Simulation summary

formula  symmetry  system  measured  method  result
rhombohedral indium  R-3m, No. 166  -  In (I4/mmm): plasma energy 10.9 eV (unrestricted Drude plus two-Lorentz fit)  DFT (r2SCAN)  bare Drude plasma energy 9.81 eV; smallest principal value of unscreened ħω_p 9.13 eV; energy of the lowest plasmon mode 11.03 eV; interband absorption onset energy 0.52 eV; localised surface plasmon Q factor (−ε_1/ε_2) for 633 nm light 0.67; solar absorptance of an opaque sample 16 %
tetragonal Cu2InO4  I41/a, No. 88  (101) slab, terminated by O over InO and, on the other side, terminated by O over O and 3 Cu  -  DFT (r2SCAN)  mean specific surface energy 1.38 J/m²; average isotropic surface stress (positive = tensile) 1.4 N/m